First-principles data

## Rh<sub>2</sub>CaP<sub>2</sub> (I4/mmm)
PET-OMAD-S (machine-learned potential) results
lowest optical phonon at the zone centre (negative if imaginary): 110.5 cm⁻¹
mean linear thermal expansion coefficient at 300 K: 11.63 10⁻⁶/K
mean Grüneisen parameter at 300 K: 1.992
heat capacity at constant pressure at 300 K: 115.10 J/(mol K)
entropy at 298.15 K: 136.10 J/(mol K)

## PtZrSi (F-43m)
PET-OMAD-S (machine-learned potential) results
lowest optical phonon at the zone centre (negative if imaginary): 211.2 cm⁻¹
mean linear thermal expansion coefficient at 300 K: 6.424 10⁻⁶/K
mean Grüneisen parameter at 300 K: 1.499
heat capacity at constant pressure at 300 K: 69.12 J/(mol K)
entropy at 298.15 K: 89.46 J/(mol K)

## rutile GeO2 (P42/mnm)
PET-OMAD-S (machine-learned potential) results
lowest optical phonon at the zone centre (negative if imaginary): 131.1 cm⁻¹
mean linear thermal expansion coefficient at 300 K: 5.375 10⁻⁶/K
thermal expansion coefficient across the c axis at 300 K: 6.991 10⁻⁶/K
thermal expansion coefficient along the c axis at 300 K: 2.144 10⁻⁶/K
mean Grüneisen parameter at 300 K: 1.163
heat capacity at constant pressure at 300 K: 52.50 J/(mol K)
experiment: linear thermal expansion coefficient 4.51 10⁻⁶/K (tetragonal, 300 K, directional average), linear thermal expansion coefficient 7.01 10⁻⁶/K (tetragonal, in the basal plane, 300 K), linear thermal expansion coefficient 1.61 10⁻⁶/K (tetragonal, along c, 300 K), Grüneisen parameter 1.166 (rutile, 293 K, thermal, from Hill average bulk modulus, ultrasonic pulse), heat capacity 50.166 J/(mol K) (crII, 298.15 K)

## fluorite-type Al<sub>2</sub>Pt (Fm-3m)
PET-OMAD-S (machine-learned potential) results
lowest optical phonon at the zone centre (negative if imaginary): 239.5 cm⁻¹
mean linear thermal expansion coefficient at 300 K: 7.957 10⁻⁶/K
mean Grüneisen parameter at 300 K: 1.443
heat capacity at constant pressure at 300 K: 68.64 J/(mol K)
entropy at 298.15 K: 86.52 J/(mol K)

## SrB<sub>6</sub> (Pm-3m)
PET-OMAD-S (machine-learned potential) results
lowest optical phonon at the zone centre (negative if imaginary): 209.8 cm⁻¹
mean linear thermal expansion coefficient at 300 K: 5.496 10⁻⁶/K
mean Grüneisen parameter at 300 K: 0.991
heat capacity at constant pressure at 300 K: 97.44 J/(mol K)
entropy at 298.15 K: 78.26 J/(mol K)
experiment: linear thermal expansion coefficient 6.7 10⁻⁶/K (CaB6 type, mean value)

## Cu3Au-type Pb<sub>3</sub>Na
PBEsol results
lowest optical phonon at the zone centre (negative if imaginary): 52.54 cm⁻¹
mean linear thermal expansion coefficient at 300 K: 23.89 10⁻⁶/K
mean Grüneisen parameter at 300 K: 1.912
heat capacity at constant pressure at 300 K: 103.80 J/(mol K)
entropy at 298.15 K: 219.08 J/(mol K)

## Al<sub>2</sub>InN<sub>3</sub> (P3m1)
PBEsol results
lowest optical phonon at the zone centre (negative if imaginary): 105.2 cm⁻¹
mean linear thermal expansion coefficient at 300 K: 3.450 10⁻⁶/K
thermal expansion coefficient across the c axis at 300 K: 3.857 10⁻⁶/K
thermal expansion coefficient along the c axis at 300 K: 2.636 10⁻⁶/K
mean Grüneisen parameter at 300 K: 0.763
heat capacity at constant pressure at 300 K: 102.48 J/(mol K)

## B11 AgTi
PBEsol results
lowest optical phonon at the zone centre (negative if imaginary): 97.87 cm⁻¹
mean linear thermal expansion coefficient at 300 K: 11.32 10⁻⁶/K
mean Grüneisen parameter at 300 K: 1.742
heat capacity at constant pressure at 300 K: 48.44 J/(mol K)
entropy at 298.15 K: 67.80 J/(mol K)

## In<sub>3</sub>P<sub>2</sub>As (P3m1)
PET-OMAD-S (machine-learned potential) results
lowest optical phonon at the zone centre (negative if imaginary): 42.84 cm⁻¹
mean linear thermal expansion coefficient at 300 K: 4.562 10⁻⁶/K
thermal expansion coefficient across the c axis at 300 K: 4.622 10⁻⁶/K
thermal expansion coefficient along the c axis at 300 K: 4.443 10⁻⁶/K
mean Grüneisen parameter at 300 K: 0.577
heat capacity at constant pressure at 300 K: 138.54 J/(mol K)

## Hg<sub>2</sub>Ir (P4/mmm)
PBEsol results
lowest optical phonon at the zone centre (negative if imaginary): 68.93 cm⁻¹
mean linear thermal expansion coefficient at 300 K: 8.341 10⁻⁶/K
thermal expansion coefficient across the c axis at 300 K: 9.104 10⁻⁶/K
thermal expansion coefficient along the c axis at 300 K: 6.815 10⁻⁶/K
mean Grüneisen parameter at 300 K: 1.651
heat capacity at constant pressure at 300 K: 74.76 J/(mol K)

## geikielite (TiMgO<sub>3</sub>)
PBEsol results
lowest optical phonon at the zone centre (negative if imaginary): 223.6 cm⁻¹
mean linear thermal expansion coefficient at 300 K: 8.059 10⁻⁶/K
mean Grüneisen parameter at 300 K: 1.389
heat capacity at constant pressure at 300 K: 92.90 J/(mol K)
entropy at 298.15 K: 75.10 J/(mol K)
experiment: linear thermal expansion coefficient 9.2 10⁻⁶/K (313 to 673 K, commercial dielectric ceramic grade), heat capacity 91.88 J/(mol K) (298 K), standard entropy 74.6 J/(mol K) (geikelite, 298.15 K)

## 1T-PdTe<sub>2</sub>, at 2 GPa
PET-OMAD-S (machine-learned potential) results
lowest optical phonon at the zone centre (negative if imaginary): 76.87 cm⁻¹
mean linear thermal expansion coefficient at 300 K: 11.12 10⁻⁶/K
mean Grüneisen parameter at 300 K: 1.648
heat capacity at constant pressure at 300 K: 73.68 J/(mol K)
entropy at 298.15 K: 122.28 J/(mol K)
experiment: PdTe2 (Cd(OH)2 (C6) type, P-3m1) at ambient pressure: linear thermal expansion coefficient 12 10⁻⁶/K (along a, 293 to 847 K, high-temperature X-ray diffraction); PdTe2 (P-3m1) at ambient pressure: heat capacity 76.74 J/(mol K) (300.74 K); PdTe2 (merenskyite, P-3m1) at ambient pressure: standard entropy 126.6 J/(mol K) (298.15 K)

## wurtzite HgS
PBEsol results
lowest optical phonon at the zone centre (negative if imaginary): 24.73 cm⁻¹
thermal expansion coefficient along the c axis at 300 K: 7.412 10⁻⁶/K
mean Grüneisen parameter at 300 K: 0.346
heat capacity at constant pressure at 300 K: 47.02 J/(mol K)
entropy at 298.15 K: 87.70 J/(mol K)
experiment: HgS (P3121): heat capacity 48.4 J/(mol K) (298.15 K, evaluated compilation); HgS (cinnabar (α), P3121): linear thermal expansion coefficient 18.8 10⁻⁶/K (along c, 293 to 473 K); HgS (phase not stated): standard entropy 82.4 J/(mol K) (298 K)

## AlAu<sub>2</sub>Li (Fm-3m)
PBEsol results
lowest optical phonon at the zone centre (negative if imaginary): 84.07 cm⁻¹
mean linear thermal expansion coefficient at 300 K: 17.55 10⁻⁶/K
mean Grüneisen parameter at 300 K: 2.367
heat capacity at constant pressure at 300 K: 94.88 J/(mol K)
entropy at 298.15 K: 145.16 J/(mol K)

## Al<sub>2</sub>GaPAs<sub>2</sub> (Cm)
PET-OMAD-S (machine-learned potential) results
lowest optical phonon at the zone centre (negative if imaginary): 78.63 cm⁻¹
mean linear thermal expansion coefficient at 300 K: 3.673 10⁻⁶/K
mean Grüneisen parameter at 300 K: 0.470
heat capacity at constant pressure at 300 K: 132.78 J/(mol K)
entropy at 298.15 K: 169.92 J/(mol K)

## AlBP<sub>2</sub> (P-4m2)
PET-OMAD-S (machine-learned potential) results
lowest optical phonon at the zone centre (negative if imaginary): 168.3 cm⁻¹
mean linear thermal expansion coefficient at 300 K: 4.055 10⁻⁶/K
thermal expansion coefficient across the c axis at 300 K: 8.205 10⁻⁶/K
thermal expansion coefficient along the c axis at 300 K: -4.244 10⁻⁶/K
mean Grüneisen parameter at 300 K: 0.680
heat capacity at constant pressure at 300 K: 74.80 J/(mol K)